When D023 HfAl3 is calculated with r2SCAN meta-GGA, the energy above hull is 0.0 meV/atom, the cohesive energy is 4.72 eV/atom, the states at Fermi level is 0.27 per eV per atom, the unenhanced Sommerfeld coefficient is 2.52 mJ/(mol K²), the density is 6.39 g/cm³ and the formation energy with spin-orbit coupling is -0.439 eV/atom. In the lab, HfAl3 (I4/mmm) shows a density of 6.31 g/cm³ (X-ray) and a formation enthalpy of -148 kJ/mol (powder, 300 K, high-temperature direct drop calorimetry). When La3Cu2AmO8 (space group P4mm, No. 99) is calculated with r2SCAN+U, the energy above hull is 27 meV/atom, the states at Fermi level is 0.32 per eV per atom, the unenhanced Sommerfeld coefficient is 10.5 mJ/(mol K²), the density is 7.74 g/cm³ and the formation energy with spin-orbit coupling is -2.894 eV/atom.